[DFT (PBEsol)] ZrCuSi [#139]: resistivity at 300 K = 13 μΩ cm
[r2SCAN meta-GGA] NaTl₂Fe₃O₆ [#1]: density = 5.60 g/cm³, cohesive energy = 4.45 eV/atom
[DFT (PBEsol)] WRuN [#129]: lowest optical phonon at the zone centre (negative if imaginary) = 82.54 cm⁻¹
[DFT (PBE)] Cs2PtAs2 [Cmcm]: density = 5.92 g/cm³, energy above competing phases = 193 meV/atom, cohesive energy = 2.91 eV/atom, states at Fermi level = 0.93 per eV per atom
[DD-r2SCANH with spin-orbit coupling] BaTiB₂O₆ [#8]: excess of the least direct gap over the band gap by DD-r2SCANH = 0.30 eV
[r2SCAN meta-GGA] FeCoAl₂ [#123]: density = 5.86 g/cm³, energy above competing phases = 13 meV/atom, cohesive energy = 4.52 eV/atom, states at Fermi level = 0.26 per eV per atom
[RPBE] LaAuSn [#186], at the lattice parameters of LaAuGe (remark: doubtful): density of states within about 0.2 eV of the Fermi level = 0.311 states/eV per atom
[r2SCAN meta-GGA] CoRuBe₂ [#225]: density = 7.50 g/cm³, cohesive energy = 4.83 eV/atom, states at Fermi level = 0.687 per eV per atom
[r2SCAN+rVV10] manganese bismuth telluride (Bi₂MnTe₄) [#166]: density = 7.30 g/cm³, energy above competing phases = 9 meV/atom, cohesive energy = 2.99 eV/atom
[DFT (PBEsol)] pyrite-type palladium diantimonide, at the lattice parameters of AuSb₂: mean distance to the nearest neighbour = 2.763 Å, mean distance from the Pd site to its 6 nearest neighbours = 2.763 Å
[r2SCAN+rVV10] KHTeOF₄ [#4]: formation energy = -2.2 eV/atom
[r2SCAN meta-GGA] Ca₂RhN₂ [#139]: density = 4.43 g/cm³, cohesive energy = 4.56 eV/atom, states at Fermi level = 0.57 per eV per atom
[PET-MAD-S 1.6 (machine-learned potential)] AuPd₂CuSn₂ [#164]: lowest optical phonon at the zone centre (negative if imaginary) = 28.60 cm⁻¹
[DFT (PBEsol)] TiGeSb [#129]: resistivity from phonons at 300 K (in the basal plane) = 16.13 μΩ cm, resistivity from phonons at 300 K (along c) = 60.62 μΩ cm, electron-phonon coupling constant λ = 0.286, electrons' mean free path at 300 K = 8.633 nm
[r2SCAN+rVV10] RbNaIn₂Te₄ [#97]: formation energy = -0.8 eV/atom
[r2SCAN meta-GGA] Hf₃Pb [#221]: density = 13.94 g/cm³, cohesive energy = 5.53 eV/atom, states at Fermi level = 0.65 per eV per atom
[PySCF (B3LYP, small basis)] BCl₃ at 150 °C: reaction energy on oxide = -0.56 eV, log10 of the selectivity for oxide = -3.25, log10 of the exposure that coats the hole, in Pa·s = 3.40, log10 of the slower surface's coated share = -2.76
[r2SCAN meta-GGA] CsCaCo2O6 [Fm-3m]: density = 5.63 g/cm³, energy above competing phases = 420 meV/atom, cohesive energy = 4.17 eV/atom, states at Fermi level = 0.54 per eV per atom
[r2SCAN meta-GGA] CdFeInS₄ [#156]: formation energy = -0.6 eV/atom
[DFT (PBE)] CsCl-type PdIn: bulk modulus = 113 GPa
[DFT (PBE)] AuCu₂In [#156], at the lattice parameters of AuAg₂In: density of states within about 0.2 eV of the Fermi level = 0.294 states/eV per atom
[r2SCAN meta-GGA] Sr₂CaMoO₆ [#59]: volume = 14 Å³/atom [measured: Sr2CaMoO6 (P21/c): volume = 13.79 Å³/atom (diffraction)]
[DFT (PBEsol)] body-centered cubic elemental rubidium, P = 6 GPa: resistivity at 300 K = 9 μΩ cm [measured: Rb (bcc, Im-3m) at ambient pressure: resistivity = 12.5 μΩ cm (293 K)]
[r2SCAN meta-GGA] potassium lutetium tetrafluoride (KLuF₄) [#123]: volume = 15 Å³/atom